DFT results

We ran r²SCAN, harmonic on layered LiTiO2 (R-3m) and found that its ratio of the lowest phonon gap's upper edge to its lower (1 if there is no gap) by r2SCAN is 1, its zero-point energy by r2SCAN is 64.5 meV per atom, its vibrational entropy at 298 K by r2SCAN is 69.2 J/(mol K) and its harmonic heat capacity per volume at 298 K by r2SCAN is 3.56 MJ/(m³·K).
When Pt (Fm-3m) is calculated with Eliashberg theory (on r²SCAN's linear response, with PBEsol's spin-orbit correction), the Sommerfeld coefficient γ in r2SCAN, with any correction for spin-orbit coupling is 6.33 mJ/(mol K²), the superconducting temperature by anisotropic Eliashberg theory in r2SCAN, with any correction for spin-orbit coupling is 1.8 K, the electron-phonon coupling λ in r2SCAN, with any correction for spin-orbit coupling is 0.57, the superconducting temperature by isotropic Eliashberg theory in r2SCAN, with any correction for spin-orbit coupling is 1.4 K, the London penetration depth without defects in r2SCAN, with any correction for spin-orbit coupling is 33 nm and the coherence length without defects in r2SCAN, with any correction for spin-orbit coupling is 270 nm. In the lab, it shows a Sommerfeld coefficient of 6.49 mJ/(mol K²) (fcc).
When LaAg2Sn2 (I4/mmm) is calculated with r2SCAN meta-GGA, the energy above hull is 0.0 meV/atom, the cohesive energy is 3.71 eV/atom, the states at Fermi level is 0.26 per eV per atom, the unenhanced Sommerfeld coefficient is 3.00 mJ/(mol K²), the density is 7.97 g/cm³ and the formation energy with spin-orbit coupling is -0.476 eV/atom.
When Mo3RhPt2 (P4/mmm) is calculated with PBEsol+DMFT, the electronic heat capacity coefficient γ is 10.746 mJ/(mol K²).
We ran r²SCAN+rVV10 on LaAu3Te3 (R-3) and found that its energy above hull is 146 meV/atom, its cohesive energy is 3.89 eV/atom, its states at Fermi level is 0.02 per eV per atom, its unenhanced Sommerfeld coefficient is 0.35 mJ/(mol K²), its density is 9.19 g/cm³ and its formation energy with spin-orbit coupling is -0.563 eV/atom.
When trifluorosulfonium tetrafluoroborate ((SF3)(BF4)) (P213) is calculated with a learned potential, harmonic, on a structure that the potential relaxed and DFT didn't, the ratio of the lowest phonon gap's upper edge to its lower (1 if there is no gap) by a learned potential is 1.14, the zero-point energy by a learned potential is 81.1 meV per atom and the vibrational entropy at 298 K by a learned potential is 216.9 J/(mol K).
We ran r2SCAN meta-GGA on Sr3Co4Si4 (I-43m) and found that its energy above hull is 84 meV/atom, its cohesive energy is 4.26 eV/atom, its states at Fermi level is 0.55 per eV per atom, its unenhanced Sommerfeld coefficient is 14.2 mJ/(mol K²) and its density is 5.15 g/cm³.
When L12 Fe3Ge (-2% uniaxial strain along [111]) is calculated with PBEsol+DMFT, the electronic heat capacity coefficient γ is 130.84 mJ/(mol K²).
When 28.6Nb2O5-42.9HfO2-14.3La2O3-14.3TiO2 glass (mol%) is calculated with r²SCAN+rVV10 (remark: a learned potential made the glass), the vibrational entropy at 300 K is 2.47 k_B per atom and the zero-point energy is 67.6 meV/atom.
We ran r²SCAN+rVV10 on SrY5Se6 (C2/m) and found that its energy above hull is 23 meV/atom, its cohesive energy is 5.40 eV/atom, its states at Fermi level is 0.44 per eV per atom, its unenhanced Sommerfeld coefficient is 12.4 mJ/(mol K²) and its density is 5.69 g/cm³.
We ran PBEsol+DMFT on molybdenum trisulphide (MoS3) (Imma) and found that its electronic heat capacity coefficient γ is 8.744 mJ/(mol K²).
We ran r²SCAN+rVV10 on YbGeTe3 (P-31m) and found that its energy above hull is 62 meV/atom, its cohesive energy is 3.50 eV/atom, its states at Fermi level is 0.87 per eV per atom, its unenhanced Sommerfeld coefficient is 10.20 mJ/(mol K²), its density is 6.42 g/cm³ and its formation energy with spin-orbit coupling is -0.751 eV/atom.
When Mg4GaAl (Amm2) is calculated with r2SCAN meta-GGA, the energy above hull is 64 meV/atom, the cohesive energy is 2.24 eV/atom, the states at Fermi level is 0.35 per eV per atom, the unenhanced Sommerfeld coefficient is 4.92 mJ/(mol K²) and the density is 2.70 g/cm³.
We ran r2SCAN meta-GGA on Ca2Ir3CuGe4 (P-4m2) and found that its energy above hull is 82 meV/atom, its cohesive energy is 5.07 eV/atom, its states at Fermi level is 0.52 per eV per atom, its unenhanced Sommerfeld coefficient is 12.2 mJ/(mol K²), its density is 9.35 g/cm³ and its formation energy with spin-orbit coupling is -0.566 eV/atom.
We ran r2SCAN meta-GGA on Ca2NiRh3Sb4 (P-4m2) and found that its energy above hull is 62 meV/atom, its cohesive energy is 4.20 eV/atom, its states at Fermi level is 0.55 per eV per atom, its unenhanced Sommerfeld coefficient is 12.9 mJ/(mol K²), its density is 7.36 g/cm³ and its formation energy with spin-orbit coupling is -0.658 eV/atom.
When K6Na3AlSb4 (P63/mmc) is calculated with r²SCAN+rVV10, the vibrational entropy (50 K) is 101 J/(mol K), the vibrational entropy (100 K) is 260 J/(mol K), the vibrational entropy (200 K) is 472 J/(mol K), the vibrational entropy (298 K) is 605 J/(mol K), the vibrational entropy (600 K) is 846 J/(mol K) and the vibrational entropy (1000 K) is 1022 J/(mol K).
When kotulskite (PdTe) (P63/mmc) is calculated with PBEsol+DMFT, the electronic heat capacity coefficient γ is 2.528 mJ/(mol K²). Experiment gives it a Sommerfeld coefficient of 6.3 mJ/(mol K²) (below 10 K, from the heat capacity, on a polycrystal).
We ran r2SCAN meta-GGA on CaNbO3 (R-3c) and found that its energy above hull is 85 meV/atom, its cohesive energy is 6.44 eV/atom, its states at Fermi level is 0.31 per eV per atom, its unenhanced Sommerfeld coefficient is 3.70 mJ/(mol K²) and its density is 4.86 g/cm³.
We ran r²SCAN+rVV10 on Cd5Te4S (R3m) and found that its vibrational entropy (50 K) is 105 J/(mol K), its vibrational entropy (100 K) is 217 J/(mol K), its vibrational entropy (200 K) is 367 J/(mol K), its vibrational entropy (298 K) is 462 J/(mol K), its vibrational entropy (600 K) is 633 J/(mol K) and its vibrational entropy (1000 K) is 760 J/(mol K).
We ran r2SCAN meta-GGA on ScCoGe3 (Cmmm) and found that its energy above hull is 39 meV/atom, its cohesive energy is 4.46 eV/atom, its states at Fermi level is 0.50 per eV per atom, its unenhanced Sommerfeld coefficient is 5.95 mJ/(mol K²) and its density is 6.38 g/cm³.
When Mg3Au4Al2 (C2/m) is calculated with r2SCAN meta-GGA, the energy above hull is 47 meV/atom, the cohesive energy is 3.41 eV/atom, the states at Fermi level is 0.27 per eV per atom, the unenhanced Sommerfeld coefficient is 5.76 mJ/(mol K²), the density is 9.39 g/cm³ and the formation energy with spin-orbit coupling is -0.541 eV/atom.
When Y3Ir2Si4 (C2/m) is calculated with r2SCAN meta-GGA, the energy above hull is 46 meV/atom, the cohesive energy is 6.04 eV/atom, the states at Fermi level is 0.55 per eV per atom, the unenhanced Sommerfeld coefficient is 11.70 mJ/(mol K²), the density is 7.17 g/cm³ and the formation energy with spin-orbit coupling is -1.003 eV/atom.
When La2Pd2Au3 (C2/m) (+0.75% biaxial strain in the (010) plane) is calculated with PBEsol+DMFT, the electronic heat capacity coefficient γ is 6.538 mJ/(mol K²).
When Pt2In14Ga3O8F15 (R-3) is calculated with r2SCAN meta-GGA, the vibrational entropy (50 K) is 164 J/(mol K), the vibrational entropy (100 K) is 424 J/(mol K), the vibrational entropy (200 K) is 882 J/(mol K), the vibrational entropy (298 K) is 1222 J/(mol K), the vibrational entropy (600 K) is 1898 J/(mol K) and the vibrational entropy (1000 K) is 2419 J/(mol K).